Compound, Space group, System, Theory, Remark, Result, lab value
MgCrAs2O7, P2_1/c, -, r2SCAN+U, -, E above hull 108 meV/atom; theoretical density 4.14 g/cm³, -
RbSi2O4(OH), Pna2_1, -, r2SCAN, -, electron effective mass m_e* along the a direction 0.49 m₀; electron m* (∥ b) 0.49 m₀; electron effective mass m_e* along the c direction 0.50 m₀, -
SrGa4, I4/mmm, -, r2SCAN, -, volume-normalised absorption cross-section of a small spherical particle in water over 400–700 nm 10 μm²/μm³; volume-normalised absorption cross-section of a small spherical particle in water over 700–1350 nm 4.6 μm²/μm³, -
MgIr7, Fm-3m, -, r2SCAN, "metallic, and in good metals electrons carry most of the heat", Pugh's ductility index (B/G) 1.73; longitudinal sound velocity 5.35 km s⁻¹; shear-wave speed c_s 3.05 km s⁻¹; mean sound speed 3.39 km s⁻¹; Debye temp. 417 K; theoretical minimum κ_L 1.1 W/m-K, -
MgCrSi2O6, C2/c, -, r2SCAN+U, -, modulus of the chromium nuclear quadrupole coupling e²Qq/h 17.2 MHz; highest pure quadrupole resonance frequency of chromium 9.56 MHz; principal EFG component V_zz at the Si site -3.36 ×10²¹ V/m²; η_Q(Si) 0.31, -
Ba3AgGa, C2/m, -, r2SCAN, -, magnetic polarization J 0.011 T; spin polarization ratio at the Fermi level 1 %, -
rhombohedral Bi4Se3 (0001)/tetragonal MgF2 (100) contact, -, -, r2SCAN+rVV10 with HSE06 band edges, this method failed a lab check: a barrier's change between two metals on one substrate, n-type SBH 2.72 eV; p-type SBH 6.91 eV, -
MnFe3Si4, R3, "(11-20) facet, top layer Si, then MnSi", r2SCAN, -, vacuum work function 4.9 eV, -
NiSbTe, Pmn2_1, -, r2SCAN+SOC, -, density of states within about 0.2 eV of the Fermi energy 0.557 states/eV per atom, -
InGa4P4Sb, R3m, -, PET-MAD-S 1.6 (machine-learned potential), -, lowest optical-branch frequency at the BZ center (negative for an imaginary mode) 37.39 1/cm; isotropic average of the lattice thermal conductivity tensor at 300 K 18.45 W/m-K; lattice contribution to the thermal conductivity normal to the c axis at 300 K 22.25 W/m-K; phonon thermal conductivity along the c-axis at 300 K 10.86 W/m-K; average lattice thermal conductivity of the isotopically pure crystal at 300 K 18.86 W/m-K, -
P212121 BaGeO3(001) on R-3m LaCuO2(11-20), -, -, r2SCAN+rVV10 with HSE06 band edges, -, ΔE_v (BaGeO3 relative to LaCuO2) -2.38 eV; ΔE_c (BaGeO3 relative to LaCuO2) -0.70 eV, -
B3PAsSb, Cm, -, PBEsol, -, average electron effective mass 0.29 m₀, -
Ti4RhPd, Cmmm, -, r2SCAN, -, formation energy -0.5 eV atom⁻¹, -
KSr3Zn2, P4mm, -, PBEsol, -, lowest optical-branch frequency at the BZ center (negative for an imaginary mode) 30.02 1/cm; phonon-limited in-plane resistivity ρ_ab at 300 K 44.39 uOhm cm; phonon-limited resistivity along the c axis at 300 K 57.89 uOhm cm; electron-phonon interaction constant lambda 0.386; electron mean free path at 300 K 5.126 nm, -
cubic MgO (100) covered by cubic K2S (110), -, -, r2SCAN+rVV10 with HSE06 band edges, -, ΔE_v (K2S relative to MgO) 1.21 eV; ΔE_c (K2S relative to MgO) -2.13 eV, -
LaYO2(O2), Cm, -, r2SCAN, -, average linear coefficient of thermal expansion (CTE) at 100 K 4.2 10⁻⁶/K; average linear coefficient of thermal expansion (CTE) at 200 K 7.9 10⁻⁶/K; average linear coefficient of thermal expansion (CTE) at 300 K 9.4 10⁻⁶/K; average linear coefficient of thermal expansion (CTE) at 400 K 10.0 10⁻⁶/K; average linear coefficient of thermal expansion (CTE) at 500 K 10.4 10⁻⁶/K; average linear coefficient of thermal expansion (CTE) at 700 K 10.7 10⁻⁶/K, -
Cs2VW3O12, R-3m, -, r2SCAN+U, -, electron effective mass in the ab plane 2.8 m₀; electron effective mass m_e* along the c direction 1.2 m₀, -
Ca2Pt3Al9, Cmcm, -, r2SCAN, -, ⟨q_Bader⟩(Ca) 1.27 e; ⟨q_Bader⟩(Pt) -4.61 e; ⟨q_Bader⟩(Al) 1.25 e, -
La2Pt2SbP, P3m1, -, HSE06, -, calculated bandgap 0.0 eV, -
rhombohedral RbDyO2 (0001) covered by cubic PbS (100), -, -, r2SCAN+rVV10 with HSE06 band edges, 4f levels left out, ΔE_v (PbS relative to RbDyO2) -0.384 eV; ΔE_c (PbS relative to RbDyO2) -4.98 eV, -
AgGaP2Se6, P-31c, -, r2SCAN+rVV10, -, E above hull 6 meV/atom; E_coh 3.22 eV atom⁻¹; theoretical density 5.03 g/cm³, "AgGaP2Se6 (β, trigonal): density 5.05 g/cm³ (calculated from lattice parameters, X-ray density)"
Ba2Pt4SnGe3, P-4m2, -, r2SCAN, -, DOS(E_F) 0.47 per eV per atom, -
K3NaFeCl6, C2/m, -, r2SCAN+U+rVV10, elastically unstable, 44 component of the elastic stiffness tensor in Voigt notation -0.7 GPa; 55 component of the elastic stiffness tensor in Voigt notation 9.7 GPa; 66 component of the elastic stiffness tensor in Voigt notation 9.4 GPa; 15 component of the elastic stiffness tensor in Voigt notation -0.2 GPa; 25 component of the elastic stiffness tensor in Voigt notation 1.5 GPa; 35 component of the elastic stiffness tensor in Voigt notation 0.5 GPa, -
Sb2O2S, P2_1/m, -, r2SCAN+rVV10, -, principal EFG component V_zz at the S site -15.2 ×10²¹ V/m²; η_Q(S) 0.13; modulus of the sulfur nuclear quadrupole coupling e²Qq/h 25.5 MHz; highest pure quadrupole resonance frequency of sulfur 12.8 MHz, -
C3H6N8O, P2_1/c, at 1 GPa, HSE06+D3(BJ), -, calculated bandgap 4.3 eV, -
Ga4TiO8, C2/m, "Cl_O center, 4i position, fractional coordinates 0.44, 0, 0.08", r2SCAN with HSE06 band edges, further charges may be stable, zero-phonon line for hole capture in charge state 0 3.48 eV; relaxation energy for hole capture in charge state 0 0.84 eV; average phonon energy ⟨ħω⟩ for hole trapping at a defect of charge 0 74 meV; lower bound on the Huang–Rhys factor S for hole capture in charge state 0 11.4; classical activation energy for non-radiative capture of a hole by the defect with charge 0 2.07 eV; PL band maximum ħω_max for radiative capture of a VBM hole in charge state 0 2.64 eV, -
AsPO5, C2/c, holes, r2SCAN with spin–orbit coupling, -, Seebeck coefficient at 300 K and a carrier concentration of 1e+18 cm⁻³ 715 uV/K; Seebeck coefficient at 300 K and a carrier concentration of 1e+19 cm⁻³ 517 uV/K; Seebeck coefficient at 300 K and a carrier concentration of 1e+20 cm⁻³ 324 uV/K; Seebeck coefficient at 300 K and a carrier concentration of 1e+21 cm⁻³ 161 uV/K, -
MoPt2-type VNi2, -, biaxially strained by -1.6% in the (010) plane, r2SCAN, -, a-axis length 2.463 Å; lattice parameter b 3.608 Å; unit-cell parameter c 7.416 Å; theoretical density 8.485 g/cm³; avg. NN distance r_NN 2.454 Å; distance from nickel to the closest atom in its first coordination shell 2.454 Å, "VNi2 (Immm): a = 2.559, b = 3.549, c = 7.641 Å (diffraction, on the paper's own axes)"
CaMgNiF6, P-31c, -, HSE06, -, electronic dielectric constant 2.07; optical index n 1.44; birefringence Δn 0.018; below-bandgap Fresnel reflectance 0.032; electronic polarisability 7.10 Å³ per formula unit, -
FeCo2Pt3, Cmmm, -, r2SCAN, -, V/N 14 Å³/atom, -
wurtzite-derived cadmium germanium nitride, -, for T = 600 K, r2SCAN, -, median MFP of heat-carrying phonons 200 nm; thermal-conductivity-weighted median phonon group velocity 3.1 km s⁻¹; median relaxation time of heat-carrying phonons 49 ps, -
Zn5In2S8, I-4m2, electrons as charge carriers, r2SCAN with spin–orbit coupling, -, Seebeck coefficient at 600 K and a carrier concentration of 1e+18 cm⁻³ -381 uV/K; Seebeck coefficient at 600 K and a carrier concentration of 1e+19 cm⁻³ -193 uV/K; Seebeck coefficient at 600 K and a carrier concentration of 1e+20 cm⁻³ -64 uV/K, -